Computed values

formula & symmetry & system & method & result & experiment \\
\hline
Hf2TcPd & Fm-3m & - & DFT-PBEsol & crystal density 13.57 g/cm3; density of states at the Fermi level 0.69 per eV per atom & - \\
Co3Ta7 & P6/mmm & - & DFT-r2SCAN & magnetization M 0.00 Bohr magnetons per atom & - \\
GePtZr & F-43m & under 6 GPa pressure & DFT-PBEsol & lowest ω_opt(Γ) (< 0 if imaginary) 190.2 cm-1; lattice thermal conductivity (κxx + κyy + κzz)/3 at 300 K 19.76 W/m·K; lattice thermal conductivity (κxx + κyy + κzz)/3 at 300 K with one isotope per element 20.57 W/m·K & - \\
Ca3Be3W2O12 & Ia-3d & - & DFT-r2SCAN & crystal density 5.60 g/cm3; energy relative to competing phases 45 meV per atom; atomisation energy per atom 6.29 eV atom⁻¹ & - \\
CsAg2F7 & C2/c & - & DFT-HSE06 & calculated Eg 3.05 eV & - \\
BP (boron phosphide) & P6_3/mmc & - & DFT-PBE & electronic density of states near the Fermi level (within about 0.2 eV) 0.268 states/eV per atom; mean magnitude of the group velocity on the Fermi surface 10.50 10⁵ m/s & - \\
Br6Hg2Mn & P-31m & - & r2SCAN+rVV10 & magnetization M 0.00 Bohr magnetons per atom & - \\
sellaite (magnesium fluoride) & - & under 6 GPa pressure & DFT-PBEsol & C33 231.4 GPa; C44 56.97 GPa; VRH Poisson's ratio 0.342 & MgF2 (P42/mnm) at ambient pressure: C44 = 56.64 GPa (single crystal, 300 K); MgF2 (sellaite, P42/mnm) at ambient pressure: C33 = 204.7 GPa (single crystal); MgF2 (tetragonal, P42/mnm) at ambient pressure: Poisson's ratio = 0.271 \\
Br8Mg3Nd2O2 & P-3m1 & - & DFT-r2SCAN & atomic volume 26.7 Å³/atom & - \\
Cd5O4(OH)2 & P-3m1 & - & a symmetry test for polarity (on r2SCAN+D4's structure) & theoretical polarization switching field 0.0 MV/cm & - \\
BiRhTe & Pca2_1 & - & DFT-PBE & crystal density 10.12 g/cm3; energy relative to competing phases 5 meV per atom; atomisation energy per atom 3.91 eV atom⁻¹; density of states at the Fermi level 0.069 per eV per atom & BiRhTe (pyrite type): density = 10.61 g/cm³ (298 K, X-ray density) \\
K2ZrF6 (potassium fluorozirconate) & C2/c & - & r2SCAN+rVV10 & atomic volume 14.0 Å³/atom & volume = 14.49 Å³/atom (295 K, diffraction) \\
Mg2Si & Fm-3m & -2.25% biaxial strain in the (001) plane, other dimensions held & PBEsol+D3(BJ) & lowest ω_opt(Γ) (< 0 if imaginary) 286.4 cm-1 & - \\
La2O6RuV & P2_1/c & - & r2SCAN+U & calculated direct band gap 0.54 eV & - \\
MgNi2Sc2 & P4/mbm & - & DFT-PBE & ΔEf -0.40 eV atom⁻¹ & - \\
F6PbPt & R-3 & - & r2SCAN+rVV10 & compression modulus 65 GPa & - \\
ZrTiN2Cl2 & Pmm2 & - & PBE+D3(BJ) & crystal density 3.651 g/cm3; average nearest-neighbor distance ⟨dNN⟩ 2.208 Å; unit-cell parameter a 3.394 Å; lattice constant b 4.026 Å; unit-cell parameter c 7.922 Å & - \\
marcasite lithium superoxide & - & - & DFT-r2SCAN & crystal density 2.41 g/cm3; energy relative to competing phases 40 meV per atom; atomisation energy per atom 3.41 eV atom⁻¹ & - \\
C2SiTi & P-4m2 & - & AM05 & effective mass of electrons 0.50 m_e & - \\
CoGeMnNi & F-43m & - & DFT-r2SCAN & maximum local moment m_max 3.64 μ_B; Js 1.44 T; absolute spin polarisation at the Fermi level 36 %; magnetic energy difference ΔE = E_other − EFM (lowest-energy other order) 48.9 meV per magnetic atom & CoGeMnNi (alloy, Fm-3m): saturation moment per atom = 1.025 μB (5 K, magnetisation isotherm to 50 kOe) \\
zinc-blende GaN & F-43m & (110) surface, 7.9 Å film & DFT-PBEsol & surface ionisation energy 5.79 eV & GaN (P63mc): surface ionisation energy = 7.5 eV (p-type; sum of electron affinity and band gap) \\
BiK2Se4Y & P2/m & - & r2SCAN+rVV10 & atomic volume 29.3 Å³/atom & - \\
TcCl4 & Cmce & - & r2SCAN+rVV10 & maximum local moment m_max 1.81 μ_B; Js 0.00 T; magnetic energy difference ΔE = E_other − EFM (lowest-energy other order) -57.6 meV per magnetic atom & - \\
(11-20)-oriented HgIn surface & R-3m & - & DFT-PBE & surface energy 0.28 J/m^2 & - \\